formula	symmetry	case	measured	functional	V/N [Å3/atom]
Cu3InSb	P-6m2	-	-	HSE06	18
CuO2F	C2221	-3% biaxial strain in the (001) plane	-	r2SCAN+D3(BJ)	10
orthorhombic Ag$_{2}$SiSe$_{3}$	Cmc2$_{1}$, No. 36	-	-	r2SCAN	25
trigonal TlGaSiO$_{4}$	P31c, No. 159	-	-	r2SCAN	15
trigonal NbWSSe$_{3}$	P3m1, No. 156	-	-	r2SCAN+D3(BJ)	21
triclinic C$_{17}$H$_{16}$Cl$_{3}$N$_{3}$O	P$\bar{1}$, No. 2	-	-	r2SCAN+rVV10	11
orthorhombic neptunium triiodide	Cmcm, No. 63	-	-	r2SCAN+rVV10	38
hexagonal Zr$_{7}$TaN$_{8}$	P$\bar{6}$m2, No. 187	-	-	r2SCAN	12
eta-W$_{4}$Ni$_{2}$C	-	-	-	r2SCAN	13
dhcp La	P63/mmc	-	volume 37.42 Å³/atom (diffraction)	r2SCAN+rVV10	36
orthorhombic Sc$_{3}$Co$_{2}$Ge$_{3}$	Cmcm, No. 63	-	volume 16.76 Å³/atom (diffraction)	r2SCAN+rVV10	16
CaMg5Bi3	P2/m	-	-	r2SCAN	29
rhombohedral K$_{3}$PaPu$_{3}$Se$_{8}$	R$\bar{3}$m, No. 166	-	-	r2SCAN+rVV10	32
rhombohedral chromium trifluoride	R$\bar{3}$c, No. 167	-	-	HSE06	12
triclinic Ta$_{3}$Ni$_{7}$	P$\bar{1}$, No. 2	-	-	r2SCAN	12
hexagonal Mg$_{14}$ZnSi	P$\bar{6}$m2, No. 187	-	-	r2SCAN	21
Be2Zn3S3Te2	R3m	-	-	PET-MAD-S 1.6 (machine-learned potential)	21
hexagonal Ti$_{5}$Ta	P$\bar{6}$2m, No. 189	[0001] axis strained uniaxially by -1.2%	-	PET-OMAD-S (machine-learned potential)	17
monoclinic sodium cyanamide	C2/m, No. 12	(001) biaxial strain, ε = -1%	-	PBEsol	13
Ca3CuAl3Sn2	P-62m	-	-	PBEsol	22
tetragonal Y$_{4}$CuZn	P4/mmm, No. 123	-	-	MACE-MPA-0 (machine-learned potential)	26
hexagonal nickel dioxide	P6$_{3}$mc, No. 186	(0001) biaxial strain, ε = +1.5%	-	r2SCAN+D3(BJ)	10
trigonal TiWCl$_{6}$	P$\bar{3}$1m, No. 162	-	-	r2SCAN+U+rVV10	25
tetragonal magnesium boron nitride	P4/mmm, No. 123	-	Mg3BN3 (P63/mmc): volume 12.46 Å³/atom (diffraction)	r2SCAN	11